First-principles data

r²SCAN+rVV10 predicts that TiWCS₂ (P3m1, no. 156) has an atomic volume of 14.7 Å3/atom. PBEsol gives Rh2ZnCoBi8 (I4/mmm) an atomic volume of 24.7 Å3/atom. r2SCAN predicts that scheelite ScVO₄ (uniaxial [110] strain of -0.8%) has an atomic volume of 10.5 Å3/atom. Measurements on unstrained ScVO4 (I41/amd) find a volume of 11.72 Å³/atom (diffraction). r²SCAN+rVV10 gives Sr2AuAs (R-3m) an atomic volume of 31.6 Å3/atom. r2SCAN gives Ba₂CuZn₄Ga₃ (P4̄m2, no. 115) an atomic volume of 21.5 Å3/atom. optB88-vdW gives Rb₂InBr₅ (P4/mmm, no. 123) an atomic volume of 38.7 Å3/atom. r2SCAN gives KTlMo₂O₈ (P3̄m1, no. 164) an atomic volume of 18.4 Å3/atom. r2SCAN predicts that FeGa₃ (P4₂/mnm, no. 136) has an atomic volume of 15.5 Å3/atom. In experiments on it, the volume is 16.07 Å³/atom (diffraction). HISS gives V2CrCu (P4/mmm) an atomic volume of 12.1 Å3/atom. r2SCAN gives Ti₂W₃N₅ (P6̄m2, no. 187) an atomic volume of 10.0 Å3/atom. PET-OMat-S (machine-learned potential) predicts that MoCu₃S₄ (P4̄3m, no. 215) has an atomic volume of 19.8 Å3/atom. PBEsol gives cotunnite-type ThS₂ an atomic volume of 21.6 Å3/atom. As measured, it has a volume of 22.29 Å³/atom (diffraction). PBEsol gives delta2-MoN an atomic volume of 9.8 Å3/atom. Measurements on MoN (P63mc) find a volume of 10.01 Å³/atom (diffraction). SG4 gives MgAl₂GeN₄ (I4̄2m, no. 121) an atomic volume of 11.0 Å3/atom. PBEsol predicts that RbHgInBr₆ (P312, no. 149) has an atomic volume of 36.5 Å3/atom. PET-OMat-S (machine-learned potential) gives BaTiAs₂ (P6₃/mmc, no. 194) an atomic volume of 25.1 Å3/atom.